{"formula": "YScInN3", "sg": "P3m1", "xc": "PET-OMAD-S (machine-learned potential)", "enthalpy of formation [eV/atom]": -1.24}
{"formula": "B2 YZn", "sg": "Pm-3m", "case": "-1.5% uniaxial strain along [001]", "xc": "MACE-MPA-0 (machine-learned potential)", "remark": "without LO-TO splitting", "maximum zone-center phonon frequency (no LO-TO splitting) [1/cm]": 132}
{"formula": "tetragonal ZrO₂", "case": "Sc atom occupying a Zr lattice site, 1/8 substitution", "xc": "DFT-PBE", "lattice parameter along the a axis [angstrom]": 3.639, "unit-cell parameter c [angstrom]": 5.228, "avg. dopant–NN distance (4 neighbors) [angstrom]": 2.100, "volumetric strain based on volume per atom [%]": -0.111}
{"formula": "Na₂Ag₂MgTe₃", "sg": "P6₃mc, #186", "xc": "DFT-PBE", "enthalpy of formation [eV/atom]": -0.62}
{"formula": "La2CBr", "sg": "P63/mmc", "xc": "a learned potential, harmonic, on a structure that the potential relaxed and DFT didn't", "MLIP-predicted lowest ω_opt(Γ) (< 0 if imaginary) [1/cm]": 44, "MLIP highest zone-center phonon frequency without the non-analytical correction [1/cm]": 363, "phonon ω_min over cell-doubling q (ML potential, < 0 if imaginary) [1/cm]": 28, "wavenumber of the largest imaginary mode from a machine-learned force field (written as negative, 0 if absent) [1/cm]": 0, "maximum phonon frequency (machine-learning potential) [1/cm]": 402, "average phonon frequency from a machine-learning interatomic potential [1/cm]": 171}
{"formula": "MoP", "sg": "I41md", "case": "on the lattice of TaP", "xc": "DFT-PBEsol", "lowest zone-center optical phonon frequency (negative if imaginary) [1/cm]": 135.3}
{"formula": "Be-doped GaP (10^19 cm⁻³) grown at 750 °C with an anion share of 0", "xc": "r²SCAN", "log10 of the hole concentration in cm⁻³": 19.00, "dopant supersaturation [eV]": -0.000890}
{"formula": "zinc-blende AlAs", "sg": "F-43m", "xc": "r²SCANh", "computed VBM–CBM gap [eV]": 2.28, "experiment": "band gap = 2.16 eV"}
{"formula": "K2PtCl6-type Rb₂HfCl₆", "xc": "DFT-HSE06", "computed VBM–CBM gap [eV]": 5.41}
{"formula": "MgCdSe₂", "sg": "P3m1, #156", "case": "at the lattice parameters of MgZnSe₂", "xc": "LDA+SOC", "hole effective mass mh* harmonically averaged over directions [mₑ]": 0.322}
{"formula": "Y3InC", "sg": "Pm-3m", "xc": "DFT-r2SCAN", "smallest principal plasma frequency [eV]": 0.72, "maximum directional plasma frequency ωp,max [eV]": 0.72, "rms Fermi velocity [10⁵ m/s]": 2.73, "ρ × λ [10⁻¹⁶ Ω m²]": 272.1, "(ρλ)_min (best transport axis) [10⁻¹⁶ Ω m²]": 272.1, "product of bulk resistivity and mean free path along the least favourable axis [10⁻¹⁶ Ω m²]": 272.1}
{"formula": "Ti₃CrN₄", "sg": "P4/mmm, #123", "case": "neutral vacancy on the Cr sublattice, cell size N_atoms = 32", "xc": "DFT-PBEsol", "average DOS within approximately ±0.4 eV of the Fermi level [states/eV per atom]": 0.388, "near-EF spin polarization [%]": 10.41, "total magnetic moment per cell [Bohr magnetons]": 2.21, "largest local spin magnetic moment μ_spin [Bohr magnetons]": 1.916}